Computed values

body-centered tetragonal zinc(II) oxide was studied in HSE06, where its atomic volume equals 12.5 Å³ per atom. Experimentally, ZnO (P63mc) has a volume of 11.80 Å³/atom (diffraction).
Within r2SCANh, CdTiO3 in R3c is found to have an atomic volume of 11.2 Å³ per atom. In the lab, CdTiO3 (Pna21) shows a volume of 11.03 Å³/atom (diffraction).
Within PBEsol, Ba$_{2}$GaBi$_{2}$ in No. 36 is found to have an atomic volume of 39.0 Å³ per atom.
Within HSE06, otavite (cadmium carbonate) is found to have an atomic volume of 11.6 Å³ per atom. When it is measured, the volume is 11.39 Å³/atom (diffraction).
Within r2SCAN+rVV10, PdGeSb$_{2}$S$_{6}$ in No. 12 is found to have an atomic volume of 25.1 Å³ per atom.
Within LDA, BaCdBO$_{3}$F in No. 174 is found to have an atomic volume of 14.1 Å³ per atom.
Ca$_{6}$PtAg in No. 38 was studied in r2SCAN, where its atomic volume equals 32.4 Å³ per atom.
Within SevenNet-l3i5 (machine-learned potential), Nb$_{2}$CrRu in No. 225 is found to have an atomic volume of 15.6 Å³ per atom.